HSE06 run on α-Sr2V2O7 in P-1, No. 2 finished: calculated energy band gap = 5.06 eV; vs experimental value: band gap = 2.97 eV (powder, UV-visible absorption edge)
r2SCAN run on Ba2NiPt3Sb4 in P-4m2 finished: intraband plasma frequency = 3.89 eV, r.m.s. Fermi speed = 4.92 ×10⁵ m/s, electrical resistivity times electron MFP = 17.4 ×10⁻¹⁶ Ω m², smallest intraband plasma frequency = 2.40 eV, maximum plasma frequency = 4.46 eV, electrical resistivity times electron mean free path (ρ·λ) for transport along the best axis = 13.2 ×10⁻¹⁶ Ω m²
r2SCAN run on triclinic Li2ZnW2O8 in P-1, No. 2 finished: Li root mean square displacement (1D RMSD) at 298 K = 0.118 Å, Zn root mean square displacement (1D RMSD) at 298 K = 0.093 Å, W root mean square displacement (1D RMSD) at 298 K = 0.065 Å, O root mean square displacement (1D RMSD) at 298 K = 0.084 Å
HSE06 run on h-BN in P63/mmc, No. 194, B monovacancy (VB) (remark: v_B can rearrange into a lower defect) finished: spin magnetic moment in the 0 charge state = 1 Bohr magnetons, spin magnetic moment in the -1 charge state = 2 Bohr magnetons, spin magnetic moment in the -2 charge state = 1 Bohr magnetons
r²SCAN+D3(BJ) run on Hf4S5Te3 in Pm, Sb substituting for Te (site 3 of 3), 1 in 6 (remark: doubtful: it includes the strain energy of another functional's geometry) finished: ΔE_sub = 1.75 eV
r²SCAN+U+rVV10 run on monoclinic KSrCoCl5 in C2/c, No. 15 finished: average electron effective mass = 16.00 mₑ
LDA run on tetragonal Pt2CoAl3 in P4/mmm, No. 123 finished: mean atomic volume = 13.0 Å³/atom
r2SCAN run on rhombohedral Nb2MoC2Cl2 in R-3m, No. 166 finished: width of the photon-energy range with indefinite permittivity = 0.06 eV, C*ab = 4, CIE L* = 68, a* (CIE 1976 L*a*b*) = -1, CIE b* = -4, lowest of the three principal plasma energies = 1.20 eV
r²SCAN shifted to the HSE06 gap run on monoclinic CuScSe2 in P21/c, No. 14 finished: refractive index at 589 nm in a direction 28° from the a axis = 3.83, refractive index at 589 nm for light polarized along b = 3.91, refractive index at 15° from [001] at a wavelength of 589 nm = 4.01
r2SCAN run on orthorhombic Sr3Ga4 in Immm, No. 71 finished: avg. Bader charge (Sr) = 1.33 e, avg. Bader charge (Ga) = -0.99 e
r2SCAN run on NbVAsP in P21/m, (001) surface finished: work function = 4.96 eV
strained cells' stresses (r²SCAN+rVV10) run on monoclinic AgTe4 in C2, No. 5, temperature: 600, bands: hse06, carriers: electrons, doping: 19 finished: longitudinal (P-wave) modulus fed into AMSET = 49 GPa
r²SCAN+rVV10 run on monoclinic RbPuGeSe3 in P21/m, No. 11 finished: magnetization = 0.31 T
r²SCAN+rVV10 run on monoclinic Mn2CrS6 in C2/m, No. 12 (remark: has imaginary modes) finished: lowest phonon frequency ω_min (imaginary shown as negative) = -130 cm⁻¹, frequency of the highest phonon mode = 369 cm⁻¹
r2SCAN run on orthorhombic Co9Ge4H2 in Fmm2, No. 42 finished: largest atomic magnetic moment = 1.34 Bohr magnetons, magnetization = 0.00 T, modulus of the electron spin polarization P(EF) = 0.00 %, E(lowest non-FM order) − E(FM) = -4 meV per magnetic atom
PBEsol run on orthorhombic ScRhPtPd in Pmmm, No. 47 finished: near-Fermi-level density of states (DOS, window half-width ≈ 0.2 eV) = 0.993 states/eV per atom, mean magnitude of the group velocity on the Fermi surface = 3.651 10⁵ m/s, modulus of rigidity (Hill average) = 93.20 GPa, E_Hill = 242.3 GPa, direction-averaged Drude plasma frequency = 5.383 eV, bulk resistivity × MFP, directional mean = 7.524 10⁻¹⁶ Ω m²
SevenNet-0 (machine-learned potential) run on Hg4SSe2Te in R3m, +0.75% biaxial strain in the (10-10) plane finished: strain-induced change in total energy = 0.494 meV per atom, ⟨σ∥⟩ (tension positive) = 0.337 GPa
r²SCAN + SOC run on tetragonal FeCo2Ni in I-4m2, No. 119 finished: magnetocrystalline anisotropy coefficient = 0.64 MJ/m³, E_MCA = 0.044 meV per magnetic atom, magnetic anisotropy field HK = 0.87 T, magnetic hardness parameter √(K/(μ₀M_s²)) = 0.48, upper bound on (BH)_max = 683 kJ/m³, spin magnetisation = 1.86 T
PBEsol run on BaZnTiSe4 in P4/nbm finished: lowest optical phonon frequency at Γ (imaginary shown as negative) = 21.10 cm⁻¹, mean electronic dielectric constant ε∞ = 6.309, orientationally averaged refractive index in the long-wavelength limit = 2.512, birefringence (ne − no) = 0.104
r2SCAN run on monoclinic Pd3Cu2Ga4 in C2/m, No. 12 finished: g(EF) = 0.31 per eV per atom
r2SCAN run on tetragonal TiNiRhSn in I-4m2, No. 119 finished: ε1 at 633 nm = 11, ε2 at 633 nm = 22
r²SCAN+rVV10 run on 3R-AgAlO2 finished: bulk modulus B0 = 179 GPa
r²SCAN+U run on triclinic AgCo2F6 in P-1, No. 2 finished: avg. Bader charge (Ag) = 1.22 e, avg. Bader charge (Co) = 1.60 e, avg. Bader charge (F) = -0.74 e
r2SCAN run on Y6Ir5Cu in Immm finished: mean atomic volume = 20.0 Å³/atom